double perovskite Ca2InTaO6 was studied in r2SCAN, where its shortest Ta–O distance equals 1.98 Å, its shortest In–O distance equals 2.15 Å and its shortest Ca–O distance equals 2.32 Å.
Within PBEsol, monoclinic MgBiS2I [C2/m] (remark: doubtful: differences from other cells or methods may come from unequal k-meshes, smearings or other settings) is found to have a mean clamped-ion dielectric constant of 8.479.
Within r²SCAN+D3(BJ), a free-standing 2D crystal of monoclinic Mn2CoO6 [C2/m] (2 layers) (remark: not the ground state) is found to have a calculated band-gap energy of 0.70 eV.
trigonal ordered Ga0.625Al0.375Se0.625S0.375 [P3m1] (at 1.5 GPa) was studied in r²SCAN+D3(BJ), where its calculated band-gap energy equals 1.16 eV.
A disordered solid solution of In1.25Y0.75O3 [Ia-3] was studied in HSE06, where its calculated band-gap energy equals 3.53 eV.
tetragonal BaCuTeF [P4/nmm] was studied in rVV10, where its unit-cell edge length a equals 4.474 Å and its unit cell dimension c equals 9.398 Å. When BaCuTeF (P4/nmm) is measured, a = 4.43, c = 9.371 Å (cell quoted from ICSD entry 245624).
A substitutional Li impurity at the Sr site in monoclinic Sr2NbN3 [C2/c] (site 8f at 0.24 0.2 0.86, in the growth that favours it most) was studied in r²SCAN with HSE06 band edges, where its energy of defect formation with the Fermi level at the gap centre equals 1.24 eV.
A sheet of Sn2PtSe6 [P-31m] (1 layer) was studied in r²SCAN+rVV10, where its cleavage energy E_cl equals 0.27 J m-2.
La2In3Bi3 [Pmmm] was studied in r²SCAN+rVV10, where its 5d orbital population per La atom (occupied states) equals 2.3, its occupied La 5d band centre relative to E_F equals -2.66 eV, its 4f orbital population per La atom (occupied states) equals 0.2, its occupied La 4f band centre relative to E_F equals -1.22 eV, its 5s orbital population per In atom (occupied states) equals 1.3 and its occupied In 5s band centre relative to E_F equals -5.11 eV.
BaCl2(100) [Pnma]/SnO2(110) [P42/mnm], coincidence cell 3 was studied in r²SCAN+rVV10, where its work of separation (WoS) equals 0.875 J m-2, its shortest interatomic distance across the interface equals 2.43 Å and its interface dipole Δ equals -0.671 eV.
Within r²SCAN+rVV10, YbIn(100) [Pm-3m]/SmSF(001) [P4/nmm] is found to have a shortest interatomic distance across the interface of 2.88 Å and an interface dipole Δ of -1.69 eV.
IrIn6 [P4/mmm] was studied in r2SCAN, where its net spin moment equals 0.00 Bohr magnetons per atom.
monoclinic Ba2NdMoO6 [C2/m] was studied in r²SCAN+U, where its 5p orbital population per Ba atom (occupied states) equals 5.9, its mean energy of the filled barium 5p states measured from the valence band edge equals -12.40 eV, its 5d orbital population per Nd atom (occupied states) equals 1.3, its mean energy of the filled neodymium 5d states measured from the valence band edge equals -3.77 eV, its 4d orbital population per Mo atom (occupied states) equals 3.4 and its mean energy of the filled molybdenum 4d states measured from the valence band edge equals -4.75 eV.
orthorhombic Hf3Mn2Ru [Cmmm] was studied in r2SCAN, where its slope of ln(magnetic moment) vs. ln(volume) equals 1.93 and its modulus of hydrostatic compression equals 146 GPa.
Ru-99 Moessbauer spectrometry of orthorhombic Sc5RuIn2 [Pbam] was studied in r2SCAN, where its isomeric shift of ruthenium referred to Ru metal equals 0.18 mm/s, its Ru Mössbauer quadrupole coupling constant e²qQ equals -0.76 mm/s, its V_zz(Ru) equals -9.85 ×10²¹ V/m² and its Ru quadrupolar asymmetry parameter η_Q equals 0.48.
orthorhombic ordered Sn0.25Si0.75(010) [Imm2] (6.6 Å film, hydrogen-capped) was studied in N12-SX, where its calculated lowest direct band-gap energy E_dir equals 1.514 eV.
Within PET-OMat-S (machine-learned potential), tetragonal ordered Ca2Cu3Al0.5In0.5Sn4 [I-42m] is found to have a formation energy per atom of -0.29 eV atom⁻¹.
Within r²SCAN+U, tetragonal HfGeMoO6 [P42nm] (remark: has imaginary modes; without LO-TO splitting) is found to have an ω_max(Γ) of 814 cm⁻¹.
Within HSE06, rhombohedral LaFe2Si(11-20) [R3m] (7.8 Å film) is found to have a net spin moment of 1.20 Bohr magnetons per atom.
Sc2Rh4Pt2B [I4/mmm] was studied in r2SCAN, where its B_0 equals 218 GPa.
Within PBEsol, orthorhombic ordered BaS0.2Se0.8 [Immm] (+2.4% uniaxial strain along [010]) is found to have a mean atomic volume of 35.0 Å^3/atom.
Within r2SCAN, Hf3Ga2Al2 [Immm] is found to have an avg. Im ε_inter for λ from 800 to 2500 nm of 27.
Ir-193 Moessbauer spectrometry of hexagonal DyIr3B2 [P6/mmm] was studied in r2SCAN, where its isomeric shift of iridium referred to Ir metal equals 0.03 mm/s.
monoclinic protactinium(V) chloride (PaCl5) [C2/c] was studied in r²SCAN+rVV10, where its band gap pressure coefficient equals -65.4 meV/GPa, its calculated derivative of the band gap with respect to ln V equals 0.69 eV, its calculated dE_g^dir/d ln V equals 0.44 eV and its modulus of hydrostatic compression equals 10.5 GPa.
Within r²SCAN+U+rVV10, triclinic AgCoF6 [P-1] (at 300 K) is found to have a frequency at which the normalised accumulated lattice thermal conductivity reaches 50% of 54 cm⁻¹ and a frequency at which the normalised accumulated lattice thermal conductivity reaches 90% of 156 cm⁻¹.
Within r²SCAN+rVV10, orthorhombic C7H6NNaO3S2 [P212121] is found to have a K/μ of 1.81, a v_l of 3.77 km/s, a transverse speed of sound of 2.13 km/s, a Debye-averaged speed of sound of 2.37 km/s, a Debye temperature (Θ_D) of 315 K and a glass limit of κ_lat of 0.89 W/mK.
stannite-type Cu2HgSnTe4 was studied in PBEsol, where its calculated band-gap energy equals 0.00 eV.
tetragonal Tl2CoSnTe4 [I-42m] was studied in r2SCAN, where its largest local magnetic moment (spin contribution) equals 2.351 μB.
Within r2SCAN, monoclinic La8CoRhIr2 [P2/m] is found to have a shortest La–Co distance of 2.72 Å, a shortest La–Ir distance of 2.84 Å and a shortest La–Rh distance of 2.84 Å.
Within PET-MAD-S 1.6 (machine-learned potential), trigonal Sc3Al2GaN6 [P3m1] is found to have a softest optical mode frequency at q = 0 (negative if unstable) of 78.22 cm⁻¹, an isotropic average of the lattice thermal conductivity tensor at room temperature of 40.12 W/mK, a κ_ph(300 K) perpendicular to the c axis of 49.14 W/mK, a lattice thermal conductivity parallel to c (300 K) of 22.07 W/mK and an isotropic average of the lattice thermal conductivity tensor at room temperature in the absence of isotopic disorder of 40.50 W/mK.
PdPtF6 [R-3] was studied in r²SCAN shifted to the HSE06 gap, where its lowest photon energy with direct absorption coefficient α_dir ≥ 1 μm⁻¹ equals 3.60 eV, its calculated absorption onset relative to the band gap equals 0.44 eV, its lowest photon energy with direct absorption coefficient α_dir ≥ 10 μm⁻¹ equals 4.00 eV, its α at 589 nm (direct transitions only) equals 0.00 per μm and its ideal PCE at 0.5 μm absorber thickness (direct transitions only) equals 0.8 %.
Within HSE06, Zr3PTe3 [P21/m] is found to have a calculated band-gap energy of 0.00 eV.